optB86b-vdW gives ZrGeTe4 [Cmc21] a volume per atom of 29.5 Å³/atom. Experimentally, ZrGeTe4 (Cmc21) has a volume of 29.04 Å³/atom (150 K, diffraction). r2SCAN gives tetragonal Ca2ScAg2 intermetallic [P4/mbm, tetragonal] an ε2 at 3 eV excluding the intraband (Drude) term of 4.1 and an ε2 at 5 eV excluding the intraband (Drude) term of 2.8. PBEsol gives orthorhombic C4Si3Zr [Amm2, orthorhombic] (constrained to the TiSi3C4 lattice) a Debye characteristic temperature from elastic data of 640.5 K. r2SCAN + SOC predicts that Hg4CdTeSe4 [I-4m2] (remark: The undoped crystal's own electrons and holes change the coefficient by 10 μV/K or more up to 10¹⁹ per cm³ at 300 K, up to 10²⁰ at 600 K and up to 10²⁰ at 900 K, and the second set's often at heavier doping and lower temperature too. Those values, of which some even have their sign reversed, hang on the gap, and on giving electrons and holes the same relaxation time. r2SCAN can close a real gap) has an intrinsic σ/τ along the a axis at 300 K of 0.82 ×10¹⁸ per Ω m s, an intrinsic σ/τ along the a axis at 600 K of 2.3 ×10¹⁸ per Ω m s, an intrinsic σ/τ along the a axis at 900 K of 4.0 ×10¹⁸ per Ω m s, a c-axis electrical conductivity per relaxation time σ/τ of the undoped material at 300 K of 0.63 ×10¹⁸ per Ω m s, a c-axis electrical conductivity per relaxation time σ/τ of the undoped material at 600 K of 1.8 ×10¹⁸ per Ω m s and a c-axis electrical conductivity per relaxation time σ/τ of the undoped material at 900 K of 3.1 ×10¹⁸ per Ω m s. r2SCAN+rVV10 predicts that Y5As4Te [C2/m] has a rigidity modulus of 55.3 GPa, an E of 135 GPa, a ν of 0.22, a calculated density of 5.73 g/cm3, a bulk modulus −V(∂P/∂V) of 80.7 GPa and a universal elastic anisotropy (AU) of 0.65. r2SCAN predicts that tetragonal YRuIrP2 (yttrium ruthenium iridium phosphide) [I-4m2, tetragonal] has a rigidity modulus of 104 GPa, an E of 264 GPa, a ν of 0.27, a calculated density of 9.52 g/cm3, a bulk modulus −V(∂P/∂V) of 190 GPa and a universal elastic anisotropy (AU) of 0.24. HSE06 gives InGa2AlSb4 [Amm2] a calculated lowest direct bandgap of 0.716 eV. r2SCAN with HSE06 band edges predicts that a nitrogen atom occupying an oxygen lattice site in wolframite-type MgMoO4 (Wyckoff position 4g (0.24, 0.12, 0.6), chemical potential limit giving the lowest defect formation energy) (remark: further charges may be stable) has a formation energy (charge +3, Fermi level at VBM) of -1.40 eV, a formation energy (charge +2, Fermi level at VBM) of -0.08 eV, a formation energy (charge +1, Fermi level at VBM) of 1.74 eV, a formation energy (charge 0, Fermi level at VBM) of 3.62 eV and a formation energy (charge -1, Fermi level at VBM) of 5.33 eV. r2SCAN predicts that Ba2Ir2Sn2N [C2/m] has an intraband plasma frequency of 3.72 eV, a Fermi-surface rms average of vF of 4.95 ×10⁵ m/s, a ρ0λ product of 19.3 ×10⁻¹⁶ Ω m², a minimum plasma frequency of 2.18 eV, a maximum plasma frequency of 4.49 eV and a ρλ product along the best axis of 14.8 ×10⁻¹⁶ Ω m². r2SCAN+rVV10 gives the (010) surface of Sc4SbTe3 [Cmmm] a surface energy σ of 0.56 J/m². r2SCAN predicts that monoclinic AlH6O6P3 [C2/c, monoclinic] has a volume per atom of 10.9 Å³/atom. r2SCAN predicts that a self-localized electron in cubic Sr6TiO8 (strontium titanium oxide) [Fm-3m, cubic] has a self-trapping energy of 0.81 eV, an energy level below the conduction band minimum of 1.99 eV and a strain energy of the distorted lattice of 1.18 eV. r2SCAN gives tetragonal Ti4NbCo5 intermetallic [P4/mmm, tetragonal] a Ti-3d N(EF) per eV per Ti atom of 0.76, a Nb-4d N(EF) per eV per Nb atom of 0.83 and a Co-3d N(EF) per eV per Co atom of 0.22. r2SCAN predicts that a (100)-oriented surface of tetragonal LaTi2Ga4 intermetallic [I4/mmm, tetragonal] (3.4 Å slab) has an electron work function of 4.49 eV. r2SCAN+rVV10 with HSE06 band edges predicts that Pb on Tl's site in Tl2SiS3 [P-1] (site 2i at 0.31 0.26 0.61, in the growth that favours it most) has a formation energy with the Fermi level at midgap of 0.24 eV. HSE12s gives monoclinic Pd2GaAl2 intermetallic [C2/m, monoclinic] a density of electronic states g(E) within roughly 0.4 eV on either side of the Fermi level of 0.211 states/eV per atom.